HSE06 hybrid DFT run on Na3As (P63/m) finished: net magnetic moment μ = 0.00 Bohr magnetons per atom
r2SCAN meta-GGA run on Rb₂Hf₂O₅ (#12) finished: net magnetic moment μ = 0.00 Bohr magnetons per atom
PBEsol+SOC run on Mo₃Co₂Ni (#187) finished: net magnetic moment μ = 0.15 Bohr magnetons per atom
r²SCAN+U run on Rb₂KCo₂F₇ (#44) finished: net magnetic moment μ = 0.00 Bohr magnetons per atom
r2SCAN meta-GGA run on LiCrH₄ (#141) finished: net magnetic moment μ = 0.49 Bohr magnetons per atom
HSE06 hybrid DFT run on double perovskite barium manganese tungstate finished: net magnetic moment μ = 0.00 Bohr magnetons per atom
r2SCAN meta-GGA run on Hf₃FeZn (#69) finished: net magnetic moment μ = 0.00 Bohr magnetons per atom
HSE06+D3 run on 9R-BaRuO3 (R-3m) (remark: in its own antiferromagnetic order) finished: net magnetic moment μ = 0.00 Bohr magnetons per atom; vs measured: BaRuO3 (3C cubic perovskite, Pm-3m): saturation moment per atom 0.16 μB
r²SCAN+U run on SnMo(PO₄)₂ (#12) finished: net magnetic moment μ = 0.00 Bohr magnetons per atom
DFT (PBEsol) run on Hf6IrCo (I4/mmm) finished: net magnetic moment μ = 0.10 Bohr magnetons per atom
r2SCAN meta-GGA run on Cd₃SnP₂Se₂ (#115) finished: net magnetic moment μ = 0.00 Bohr magnetons per atom
PBEsol+SOC run on Ho₂CN₂O₂ (#164), at 20 GPa finished: net magnetic moment μ = 1.11 Bohr magnetons per atom
r2SCAN meta-GGA run on ScTi2N3 (I4/mmm) finished: net magnetic moment μ = 0.00 Bohr magnetons per atom
r²SCAN+rVV10 run on Rb₃Np₂PuS₆ (#12) finished: net magnetic moment μ = 1.08 Bohr magnetons per atom
r2SCAN meta-GGA run on HfMnAu4 (P4/mmm), at 4 GPa finished: net magnetic moment μ = 0.69 Bohr magnetons per atom
r²SCAN+rVV10 run on Na₂AgPbCl₈ (#2) finished: net magnetic moment μ = 0.00 Bohr magnetons per atom